Q: What does DFT-r2SCAN give for tetragonal Ni9GaSi2 [P4/mmm]?
A: The absorption of a small sphere in water (400 to 700 nm) is 16 μm²/μm³ and the absorption of a small sphere in water (700 to 1350 nm) is 2.4 μm²/μm³.

Task: estimate the DFT-r2SCAN result for a neutral Te vacancy (V_Te) (next to 1 Mg and 3 Zn) in monoclinic MgZn4S3Te2 [Cm] (30-atom cell).
Answer: mean outward shift of the defect site's first shell of neighbours -0.405 Å and largest shift of a host atom 0.634 Å

Q: What does DFT-r2SCAN give for a (111)-oriented surface of τ-boride Nb2Co21B6 (top layer 3 Co, then 3 Co and 3 B)?
A: The moment within spheres of topmost atoms (Co) is 1.61 μB.

Q: What does DFT-r2SCAN give for rhombohedral Rb3Tl3SnO8 [R-3m]?
A: The energy above hull is 2 meV/atom, the cohesive energy is 3.58 eV/atom, the density is 7.11 g/cm³ and the formation energy with spin-orbit coupling is -1.263 eV/atom.

In experiments on LaTiO3 (Pm-3m) at ambient pressure, the volume is 12.05 Å³/atom (diffraction).
Q: What does mBEEF give for cubic LaTiO3 [Pm-3m] (at 4 GPa)?
A: The volume is 11.9 Å³/atom.

Q: What does r2SCAN+rVV10 shifted to the HSE06 gap give for triclinic Li2PbTcCl8 [P-1]?
A: The theoretical onset above band gap is 0.02 eV, the onset of direct absorption at 10 per μm is 2.70 eV, the direct absorption at 589 nm is 0.00 per μm and the efficiency of an ideal solar cell 0.5 μm thick by direct absorption is 9.3 %.

Q: What does r2SCAN+rVV10 give for orthorhombic Sr3GeP4 [Pnma]?
A: The mean electron effective mass is 0.42 m_e.

Task: estimate the r2SCAN shifted to the HSE06 gap result for schiavinatoite (NbBO4).
Answer: refractive index at 589 nm (across c) 2.27 and refractive index at 589 nm (along c) 2.34

Q: What does DFT-r2SCAN give for tetragonal Ag2FeGeS4 [I-42m]?
A: The bulk over shear modulus is 3.30, the longitudinal sound speed is 4.47 km/s, the transverse sound speed is 2.08 km/s, the mean sound speed is 2.34 km/s, the Debye temperature is 251 K and the minimum lattice thermal conductivity is 0.62 W/(m K).

Experiment gives Bi4Si3O12 (I-43d) an optical gap of 4.35 eV (single crystal, transmission cut-off wavelength).
Q: What does optB88-vdW give for eulytite (bismuth orthosilicate)?
A: The theoretical least direct gap is 4.03 eV.

Task: estimate the BEEF-vdW result for Co5Al4Ge [P4/mmm] (+1% uniaxial strain along [001]).
Answer: net magnetic moment 0.14 μB/atom

Task: estimate the r2SCAN+U result for rhombohedral SrBiFeTiO6 [R3] (at 300 K).
Answer: frequency below which heat is carried in 100 nm grains (50%) 60 cm-1 and frequency below which heat is carried in 100 nm grains (90%) 248 cm-1

Task: estimate the r2SCAN+U+rVV10 result for trigonal Cs2NaCrBr6 [P-3m1].
Answer: Curie Weiss temperature -9.7 K

Task: estimate the DFT-r2SCAN result for hexagonal Y3IrIn3Ge2 [P-62m].
Answer: interband ε2 (3 eV) 20 and interband ε2 (5 eV) 8.2

Task: estimate the DFT-r2SCAN result for orthorhombic Ca2CdN [Cmcm].
Answer: formation energy -0.73 eV/atom

Task: estimate the r2SCAN+U result for ludwigite Ni5SnO4(BO3)2.
Answer: bulk modulus 181 GPa

Q: What does DFT-r2SCAN give for monoclinic Ag2CuMgF6 [P21/c]?
A: The net magnetic moment is 0.00 μB/atom.

Task: estimate the DFT-r2SCAN result for orthorhombic Ir2AuZn4 [Cmmm] (remark: metallic, and in good metals electrons carry most of the heat).
Answer: electronic thermal conductivity by Wiedemann Franz at 300 K 100 W/(m K), bulk over shear modulus 2.60, longitudinal sound speed 4.41 km/s, transverse sound speed 2.22 km/s, mean sound speed 2.49 km/s, Debye temperature 298 K and minimum lattice thermal conductivity 0.80 W/(m K)

Task: estimate the DFT-r2SCAN result for orthorhombic YHf2Cu4Si4 [Immm].
Answer: states at the Fermi level 0.38 per eV per atom

Q: What does DFT-r2SCAN give for Ba4PtAu [P4/mmm]?
A: The interband ε2 (3 eV) is 3.5 and the interband ε2 (5 eV) is 5.5.

As measured, Tl3AsSe3 (R3m) at ambient pressure has a volume of 28.50 Å³/atom (diffraction).
Q: What does OFR2 give for rhombohedral thallium arsenic selenide [R3m] (at 1 GPa)?
A: The volume is 27.4 Å³/atom.

Q: What does r2SCAN+U give for CrV(PO4)2F2 [P-1]?
A: The volume is 11.7 Å³/atom.

When WS2 (P63/mmc) is measured, the band gap is 1.32 eV (indirect, bulk).
Q: What does r2SCAN+rVV10 give for 2H-tungsten disulfide [P63/mmc]?
A: The theoretical band gap is 1.14 eV.

Task: estimate the DFT-r2SCAN result for Au2(Se2O5)(SeO3)2 [C2/c].
Answer: r2SCAN gap without the coupling 1.94 eV

Q: What does DFT-r2SCAN give for orthorhombic HgBeSe2 [Pna21]?
A: The mean Bader basin volume (Hg) is 25.2 Å³, the mean Bader basin volume (Be) is 2.4 Å³ and the mean Bader basin volume (Se) is 31.0 Å³.

Q: What does DFT-r2SCAN give for a single iron impurity atom in cubic NiCu7 [Fm-3m] (remark: it replaces Cu)?
A: The heat of solution at saturation is 0.99 eV, the change of volume is 1.3 Å³ per solute atom and the solute moment is 3.1 μB.

Q: What does DFT-PBEsol give for trigonal Ba2H3Cl [P-3m1]?
A: The static dielectric constant is 11.0.

Q: What does r2SCAN+rVV10 give for orthorhombic MgAuZn [Pnma]?
A: The mean surface energy of the equilibrium shape is 1.13 J/m², the share of the equilibrium shape on its main form of face is 23 %, the flatness of the equilibrium shape is 1.093, the elongation of the equilibrium shape is 1.01, the sphericity of the equilibrium shape is 0.95 and the formation energy of a 5 nm particle is -0.241 eV per atom.

Q: What does DFT-r2SCAN give for orthorhombic Ag2CdSiS4 [Pmn21] (-0.8% biaxial strain in the (010) plane)?
A: The lowest optical phonon at the zone centre (negative if imaginary) is 30.47 cm⁻¹.

Q: What does DFT-r2SCAN give for a (10-11)-oriented surface of hexagonal PrNi5 [P6/mmm] (top layer a half-occupied layer of Ni, then Ni and PrNi2)?
A: The surface energy is 2.05 J/m2.

Task: estimate the HSE06+BSE result for monoclinic CaOF [C2/m] (+1.2% biaxial strain in the (001) plane).
Answer: binding energy of the lowest direct exciton 3.505 eV and refractive index at 589 nm with excitons 1.681

Task: estimate the r2SCAN+U result for triclinic NiTa2Te2O10 [P-1].
Answer: electron mass (at 9° from [01−1]) 0.62 m_e, electron mass (at 5° from [011]) 2.6 m_e and electron mass (at 11° from the normal to the bc plane) 5.8 m_e